First-principles data

1. Hg₂SiTe₄ [I-4]: r2SCAN+rVV10 50 K vibrational entropy 76.3 J/(mol K), 100 K vibrational entropy 156.1 J/(mol K), 200 K vibrational entropy 259.0 J/(mol K), 298 K vibrational entropy 324.1 J/(mol K), 600 K vibrational entropy 443.1 J/(mol K), 1000 K vibrational entropy 532.0 J/(mol K)
2. La-Sc-Zn compound La₄ScZn [P4/mmm]: r2SCAN meta-GGA energy above hull (E_hull) 55 meV/atom, cohesive energy Ec 3.62 eV/atom, DOS at the Fermi level 1.03 per eV per atom, unenhanced Sommerfeld coefficient γ 14.52 mJ/(mol K²), density 5.75 g/cc
3. Chevrel-phase Mo₆PrSe₈: r2SCAN meta-GGA energy above hull (E_hull) 0.0 meV/atom, DOS at the Fermi level 0.56 per eV per atom, unenhanced Sommerfeld coefficient γ 19.7 mJ/(mol K²), density 7.06 g/cc
4. non-crystalline Ge₃₅Sb₁₄Se₂₉Te₂₂: r2SCAN+rVV10 (remark: a learned potential made the glass) vibrational entropy S_vib at room temperature 5.27 k_B per atom, zero-point vibrational energy 22.7 meV/atom
5. Fe-Rh compound FeRh₂ [Cm]: r2SCAN meta-GGA energy above hull (E_hull) 73 meV/atom, cohesive energy Ec 5.27 eV/atom, DOS at the Fermi level 0.78 per eV per atom, unenhanced Sommerfeld coefficient γ 5.55 mJ/(mol K²), density 10.85 g/cc
6. GeS₂SiZr₂ [P-4m2]: r2SCAN meta-GGA energy above hull (E_hull) 3 meV/atom, cohesive energy Ec 5.64 eV/atom, DOS at the Fermi level 0.12 per eV per atom, unenhanced Sommerfeld coefficient γ 1.68 mJ/(mol K²), density 5.51 g/cc
7. cesium metaborate (CsBO₂) [R-3c]: r2SCAN meta-GGA CV at 50 K 28.8 J/(mol K), CV at 100 K 43.2 J/(mol K), CV at 200 K 56.4 J/(mol K), CV at 298 K 66.4 J/(mol K), CV at 600 K 84.4 J/(mol K), CV at 1000 K 93.2 J/(mol K) [measured: heat capacity = 80.6 J/(mol K) (298.15 K, evaluated compilation)]
8. Nb2Pd2Pt [Immm]: r2SCAN meta-GGA energy above hull (E_hull) 30 meV/atom, cohesive energy Ec 5.86 eV/atom, DOS at the Fermi level 0.66 per eV per atom, unenhanced Sommerfeld coefficient γ 7.75 mJ/(mol K²), density 12.44 g/cc, formation enthalpy with spin-orbit coupling -0.514 eV/atom
9. Sr2Cu2ZrSe5 [C2/m]: r2SCAN meta-GGA CV at 50 K 105 J/(mol K), CV at 100 K 187 J/(mol K), CV at 200 K 231 J/(mol K), CV at 298 K 241 J/(mol K), CV at 600 K 247 J/(mol K), CV at 1000 K 249 J/(mol K)
10. barium hafnium iridium oxide Ba₄HfIr₃O₁₂ [R-3m]: r2SCAN meta-GGA energy above hull (E_hull) 0.0 meV/atom, cohesive energy Ec 5.81 eV/atom, DOS at the Fermi level 0.32 per eV per atom, unenhanced Sommerfeld coefficient γ 15.2 mJ/(mol K²), density 8.84 g/cc, formation enthalpy with spin-orbit coupling -2.322 eV/atom
11. barium silver arsenide Ba₃Ag₂As₄ [C2/m]: r2SCAN+rVV10 energy above hull (E_hull) 51 meV/atom, cohesive energy Ec 3.72 eV/atom, DOS at the Fermi level 0.10 per eV per atom, unenhanced Sommerfeld coefficient γ 2.07 mJ/(mol K²), density 6.14 g/cc
12. Cu3Au-type Cu₃Pd: r2SCAN meta-GGA electron-phonon coupling strength 0.13, Σλ_ν/λ for the three lowest phonon branches (ν = 1–3) 35 %, superconducting transition temperature 0.00 K, anisotropic superconducting transition temperature 0.00 K, phonon-enhanced Sommerfeld coefficient 4.1 mJ/(K² mol of formula units), density of states at the Fermi level for both spins 0.39 per eV per atom [measured: Cu3Pd (disordered fcc (A1), Fm-3m): Sommerfeld coefficient = 3.08 mJ/(mol K²)]
13. K [Im-3m]: r2SCAN meta-GGA CV at 50 K 20.6 J/(mol K), CV at 100 K 23.7 J/(mol K), CV at 200 K 24.6 J/(mol K), CV at 298 K 24.8 J/(mol K), CV at 600 K 24.9 J/(mol K), CV at 1000 K 24.9 J/(mol K) [measured: heat capacity = 29.58 J/(mol K) (bcc, 298 K)]
14. As₃Ge₂PZn₂ [C2]: r2SCAN meta-GGA CV at 50 K 51.2 J/(mol K), CV at 100 K 112.0 J/(mol K), CV at 200 K 166.4 J/(mol K), CV at 298 K 183.2 J/(mol K), CV at 600 K 195.2 J/(mol K), CV at 1000 K 197.6 J/(mol K)
15. copper zinc sulfide CuZnS₂ [R3m]: r2SCAN meta-GGA energy above hull (E_hull) 47 meV/atom, cohesive energy Ec 3.41 eV/atom, DOS at the Fermi level 0.46 per eV per atom, unenhanced Sommerfeld coefficient γ 4.36 mJ/(mol K²), density 4.36 g/cc
16. BiO₈Si₂Zr [I-4m2]: r2SCAN meta-GGA energy above hull (E_hull) 101 meV/atom, cohesive energy Ec 6.00 eV/atom, DOS at the Fermi level 0.21 per eV per atom, unenhanced Sommerfeld coefficient γ 5.8 mJ/(mol K²), density 5.76 g/cc, formation enthalpy with spin-orbit coupling -2.616 eV/atom